Rh3PdSi2 in Pmc21 / r2SCAN meta-GGA (remark: metallic, and in good metals electrons carry most of the heat) / bulk/shear modulus ratio: 3.75 / longitudinal sound velocity: 5.54 km/s / shear sound velocity: 2.46 km/s / vm: 2.77 km/s / θ_Debye: 347 K / amorphous limit of the lattice thermal conductivity: 1.0 W m-1 K-1
Sr3Mg2In in P-3m1 / r2SCAN meta-GGA (remark: metallic, and in good metals electrons carry most of the heat) / bulk/shear modulus ratio: 1.66 / longitudinal sound velocity: 3.60 km/s / shear sound velocity: 2.08 km/s / vm: 2.31 km/s / θ_Debye: 210 K / amorphous limit of the lattice thermal conductivity: 0.40 W m-1 K-1
HoPt2In in P63/mmc / r2SCAN meta-GGA (remark: metallic, and in good metals electrons carry most of the heat) / bulk/shear modulus ratio: 3.47 / longitudinal sound velocity: 3.71 km/s / shear sound velocity: 1.69 km/s / vm: 1.91 km/s / θ_Debye: 209 K / amorphous limit of the lattice thermal conductivity: 0.54 W m-1 K-1
Pd5Cu2Au in I4/mmm / r2SCAN meta-GGA (remark: metallic, and in good metals electrons carry most of the heat) / bulk/shear modulus ratio: 3.58 / longitudinal sound velocity: 4.43 km/s / shear sound velocity: 2.00 km/s / vm: 2.26 km/s / θ_Debye: 276 K / amorphous limit of the lattice thermal conductivity: 0.79 W m-1 K-1
Zr3Rh4Al8 in Fm-3m / r2SCAN meta-GGA (remark: metallic, and in good metals electrons carry most of the heat) / bulk/shear modulus ratio: 1.64 / longitudinal sound velocity: 6.77 km/s / shear sound velocity: 3.92 km/s / vm: 4.35 km/s / θ_Debye: 517 K / amorphous limit of the lattice thermal conductivity: 1.3 W m-1 K-1
Ba2MgAg6Ga in R-3m / r2SCAN meta-GGA (remark: metallic, and in good metals electrons carry most of the heat) / bulk/shear modulus ratio: 3.37 / longitudinal sound velocity: 3.18 km/s / shear sound velocity: 1.47 km/s / vm: 1.65 km/s / θ_Debye: 166 K / amorphous limit of the lattice thermal conductivity: 0.39 W m-1 K-1
MnAlSi in P4/nmm / r2SCAN meta-GGA / bulk/shear modulus ratio: 1.65 / longitudinal sound velocity: 7.46 km/s / shear sound velocity: 4.32 km/s / vm: 4.80 km/s / θ_Debye: 593 K / amorphous limit of the lattice thermal conductivity: 1.5 W m-1 K-1
Mg2CuGa in P21/m / r2SCAN meta-GGA (remark: metallic, and in good metals electrons carry most of the heat) / bulk/shear modulus ratio: 1.86 / longitudinal sound velocity: 5.00 km/s / shear sound velocity: 2.80 km/s / vm: 3.11 km/s / θ_Debye: 359 K / amorphous limit of the lattice thermal conductivity: 0.88 W m-1 K-1
KSmHP3O10 in P-1 / r2SCAN meta-GGA / bulk/shear modulus ratio: 1.58 / longitudinal sound velocity: 4.70 km/s / shear sound velocity: 2.75 km/s / vm: 3.05 km/s / θ_Debye: 385 K / amorphous limit of the lattice thermal conductivity: 1.0 W m-1 K-1
CoRh2IrAl4 in R-3m / r2SCAN meta-GGA (remark: metallic, and in good metals electrons carry most of the heat) / bulk/shear modulus ratio: 2.03 / longitudinal sound velocity: 6.12 km/s / shear sound velocity: 3.34 km/s / vm: 3.73 km/s / θ_Debye: 472 K / amorphous limit of the lattice thermal conductivity: 1.3 W m-1 K-1
3R-WSe2 in R3m / r2SCAN+rVV10 / bulk/shear modulus ratio: 1.42 / longitudinal sound velocity: 3.30 km/s / shear sound velocity: 1.99 km/s / vm: 2.20 km/s / θ_Debye: 239 K / amorphous limit of the lattice thermal conductivity: 0.54 W m-1 K-1 [expt.: WSe2 (P63/mmc): Debye temperature 235 K (polycrystal, calorimetric, relaxation calorimetry)]
MnIrGe in P-62m / r2SCAN meta-GGA (remark: metallic, and in good metals electrons carry most of the heat) / bulk/shear modulus ratio: 2.66 / longitudinal sound velocity: 4.55 km/s / shear sound velocity: 2.28 km/s / vm: 2.55 km/s / θ_Debye: 310 K / amorphous limit of the lattice thermal conductivity: 0.84 W m-1 K-1
CaYIn in P3m1 / r2SCAN meta-GGA (remark: metallic, and in good metals electrons carry most of the heat) / bulk/shear modulus ratio: 1.43 / longitudinal sound velocity: 4.30 km/s / shear sound velocity: 2.59 km/s / vm: 2.86 km/s / θ_Debye: 276 K / amorphous limit of the lattice thermal conductivity: 0.55 W m-1 K-1
Ba2MgZn5 in P1 / r2SCAN meta-GGA (remark: metallic, and in good metals electrons carry most of the heat) / bulk/shear modulus ratio: 2.50 / longitudinal sound velocity: 3.13 km/s / shear sound velocity: 1.60 km/s / vm: 1.79 km/s / θ_Debye: 182 K / amorphous limit of the lattice thermal conductivity: 0.41 W m-1 K-1
Ba5As4 in Cmce / r2SCAN+rVV10 / bulk/shear modulus ratio: 1.95 / longitudinal sound velocity: 3.41 km/s / shear sound velocity: 1.88 km/s / vm: 2.10 km/s / θ_Debye: 192 K / amorphous limit of the lattice thermal conductivity: 0.38 W m-1 K-1
Sr2Ta2O7 in Cmc21 / r2SCAN meta-GGA / bulk/shear modulus ratio: 1.67 / longitudinal sound velocity: 5.67 km/s / shear sound velocity: 3.27 km/s / vm: 3.63 km/s / θ_Debye: 449 K / amorphous limit of the lattice thermal conductivity: 1.2 W m-1 K-1